Al2GeO4F2 (space group Pnma) by r²SCAN => O a-axis RMS displacement at 298 K 0.067 Å, root-mean-square displacement of oxygen atoms along b at 298 K 0.063 Å, rms thermal displacement of O atoms parallel to c at 298 K 0.070 Å, F a-axis RMS displacement at 298 K 0.082 Å, root-mean-square displacement of fluorine atoms along b at 298 K 0.080 Å, rms thermal displacement of F atoms parallel to c at 298 K 0.080 Å
MgCrF6 (space group No. 148), start: r²SCAN by G0W0 from r2SCAN => splitting between majority- and minority-spin conduction band minima in r²SCAN-based G0W0 1.36 eV, exchange splitting of the valence band maximum from G₀W₀ on top of r²SCAN 2.39 eV
HfPt (space group P21/m) by LDA (VWN) => near-Fermi-level density of states (DOS, window half-width ≈ 0.2 eV) 0.462 states/eV per atom, average band velocity magnitude at EF 4.170 10⁵ m/s
C9H12N4S2 (space group No. 43) by HSE => calculated electronic band gap 4.18 eV
BaRh2Ge2 (space group I4/mmm), (001) surface, ending in half a plane of Ba over Ge by r²SCAN => average surface stress (fxx + fyy)/2 (positive in tension) 0.7 N/m
Zn3MnSe4 (space group P-43m) by r²SCAN => pressure coefficient of the band gap dE_g/dP 51.7 meV/GPa, calculated volumetric deformation potential of the energy gap -3.18 eV, calculated derivative of the smallest direct gap with respect to ln V -3.23 eV, log-log slope of magnetic moment versus volume 0.06, bulk modulus of elasticity 61.6 GPa
RbMnBr4 (space group No. 15) by r2SCAN+U+rVV10 => magnetisation μ0M 0.26 T
NbW6Mo (space group No. 123) by r²SCAN => average interband ε₂ between 800 and 2500 nm 27
Er2MgTe4 (space group No. 227) by r2SCAN+rVV10 => density ρ 6.07 g/cm³, E_hull (compound itself excluded from the hull) 11 meV per atom
α-PbO2-type GeO2, S_O center, at the defect's most favorable μ limit by r2SCAN with HSE06 band edges (remark: further charges may be stable) => defect formation energy at the valence band maximum (q = +2) -0.35 eV, defect formation energy at the valence band maximum (q = 0) 3.85 eV
Ag2Au3F6 (space group R-3c) by r²SCAN => plasma frequency ωp 2.49 eV, root mean square (RMS) electron velocity on the Fermi surface 2.97 ×10⁵ m/s, resistivity–mean free path product (ρλ) 28.3 ×10⁻¹⁶ Ω m², ωp,min 1.60 eV, highest plasma frequency ωp in any direction 2.83 eV, ρ × λ (best axis) 24.9 ×10⁻¹⁶ Ω m²
Sr6Ni5O15 (space group R32) by r2SCAN+U => one-dimensional rms displacement of Sr atoms at 298 K 0.085 Å, one-dimensional rms displacement of Ni atoms at 298 K 0.066 Å, one-dimensional rms displacement of O atoms at 298 K 0.087 Å
BaPdN (space group P42/mmc) by r²SCAN => principal EFG component Vzz at the Ba site -12.7 ×10²¹ V/m², asymmetry parameter of the electric field gradient at Ba 0.00, magnitude of CQ(Ba) 72.4 MHz, highest pure quadrupole resonance frequency of barium 36.2 MHz, principal EFG component Vzz at the N site -0.67 ×10²¹ V/m², asymmetry parameter of the electric field gradient at N 0.46
V4MoRu (space group No. 123) by r²SCAN => imaginary part of the interband dielectric function at 0.5 eV 86, imaginary part of the interband dielectric function at 0.75 eV 59, imaginary part of the interband dielectric function at 1 eV 44, imaginary part of the interband dielectric function at 1.25 eV 37, imaginary part of the interband dielectric function at 1.5 eV 35, imaginary part of the interband dielectric function at 2 eV 34
Tl2Co3Cl8 (space group No. 12) by HSE => calculated electronic band gap 3.73 eV
I4/mmm Ca2ZnN2(001) on F-43m ZnS(100) by r2SCAN+rVV10 with HSE06 band edges => valence-band edge of Ca2ZnN2 above that of ZnS 1.63 eV, conduction-band edge of Ca2ZnN2 above that of ZnS -0.18 eV
SrCaZn (space group No. 129) by r²SCAN => mean Bader charge on strontium atoms 0.97 e, mean Bader charge on calcium atoms 1.14 e, mean Bader charge on zinc atoms -2.11 e
Mo3Ga(110) (Pm-3n) contact to BAs(110) (F-43m) by r2SCAN+rVV10 with HSE06 band edges (remark: this method failed a lab check: a barrier's change between two metals on one substrate) => n-SBH 1.19 eV, p-SBH 0.56 eV
BaPd2BiSb (space group No. 11) by r2SCAN+rVV10 => number of electrons in occupied 6p states per Bi atom 3.5, bismuth 6p band centre (filled states only, Fermi level at zero) -3.00 eV, number of electrons in occupied 5s states per Sb atom 1.7, antimony 5s band centre (filled states only, Fermi level at zero) -9.66 eV, number of electrons in occupied 5p states per Sb atom 3.8, antimony 5p band centre (filled states only, Fermi level at zero) -3.00 eV
Nb3SeICl6 (space group P3m1) by HSE => calculated electronic band gap 1.63 eV
RbInO2 (space group R3m) by PET-OMAD-S+D3(BJ) (machine-learned potential) => lowest optical-branch frequency at the BZ center (negative for an imaginary mode) 78.40 cm^-1, direction-averaged lattice contribution to the thermal conductivity at room temperature 9.106 W m⁻¹ K⁻¹, basal-plane (⊥ c) lattice thermal conductivity at room temperature 10.98 W m⁻¹ K⁻¹, κL along the c axis at room temperature 5.362 W m⁻¹ K⁻¹, orientation-averaged phonon thermal conductivity at room temperature for isotopically pure material 9.185 W m⁻¹ K⁻¹
NaSn(HPO4)F (space group No. 62) by r2SCAN+rVV10 => hull distance 0.0 meV per atom, cohesive energy per atom 4.69 eV/atom, density ρ 3.74 g/cm³, DFT+SOC formation energy -2.158 eV/atom
PtB2S4O16 (space group No. 2) by r2SCAN and r2SCAN+rVV10 => high-frequency dielectric constant ε∞ 2.65, lattice contribution to the permittivity ε_latt 1.69, optical index n 1.63, birefringence magnitude 0.155, normal-incidence reflectivity from ε∞ 0.057, electronic contribution to the polarizability 24.0 Å³ per formula unit
orthorhombic Sb2Se3, holes by r2SCAN + SOC (remark: The undoped crystal's own electrons and holes change the coefficient by 10 μV/K or more up to 10¹⁸ per cm³ at 900 K, and the second set's often at heavier doping and lower temperature too. Those values hang on the gap, and on giving electrons and holes the same relaxation time. r2SCAN usually makes a gap too narrow. HSE06 gives these bands a gap of 1.31 eV) => 900 K Seebeck coefficient when doped to 1e+18 carriers per cubic centimeter 353 μV/K, 900 K Seebeck coefficient when doped to 1e+19 carriers per cubic centimeter 508 μV/K, 900 K Seebeck coefficient when doped to 1e+20 carriers per cubic centimeter 317 μV/K, 900 K Seebeck coefficient when doped to 1e+21 carriers per cubic centimeter 146 μV/K
CuCoAs2O7 (space group No. 1) by r2SCAN+U and HSE06 => maximum polar LO phonon wavenumber 989 cm^-1
ordered V3Ge0.5Si0.5(111) surface (space group No. 200) by r²SCAN => WF 3.96 eV
Ti3CoAl2C (space group Fd-3m) by r²SCAN => magnitude of CQ(Co) 6.29 MHz, highest pure quadrupole resonance frequency of cobalt 1.35 MHz, principal EFG component Vzz at the Al site 0.88 ×10²¹ V/m², asymmetry parameter of the electric field gradient at Al 0.00, magnitude of CQ(Al) 3.13 MHz, highest pure quadrupole resonance frequency of aluminum 0.939 MHz
La3Al5S12 (space group Ia-3d), at 600 K by r²SCAN => κph 1.9 W m⁻¹ K⁻¹, phonon thermal conductivity of the isotopically pure crystal 2.1 W m⁻¹ K⁻¹, phonon thermal conductivity for a grain size of 100 nm 1.4 W m⁻¹ K⁻¹, phonon thermal diffusivity 1.0 mm²/s, heat capacity at constant volume (Cv) 1.83 MJ/(m³ K), anharmonic phonon linewidth as a percentage of phonon frequency (weighted by heat capacity) 3.3
SrAg (space group No. 62) by r²SCAN => second-order elastic constant C11 43.3 GPa, second-order elastic constant C12 25.4 GPa, second-order elastic constant C13 19.3 GPa, second-order elastic constant C22 51.0 GPa, second-order elastic constant C23 23.9 GPa, second-order elastic constant C33 44.7 GPa
C49 ZrSi2, at p = 3 GPa by GGA-PBEsol => mean atomic volume 16.0 Å³ per atom; vs measured: ZrSi2 (Cmcm) at ambient pressure: volume = 16.71 Å³/atom (diffraction)
La4YSc3Se8 (space group No. 166) by r²SCAN => second-order elastic constant C11 123 GPa, second-order elastic constant C12 38.9 GPa, second-order elastic constant C13 69.4 GPa, second-order elastic constant C33 103 GPa, second-order elastic constant C44 61.9 GPa, second-order elastic constant C14 -27.4 GPa
LiSr2MnH6 (space group Fm-3m) by r²SCAN => calculated direct gap Eg^dir 1.63 eV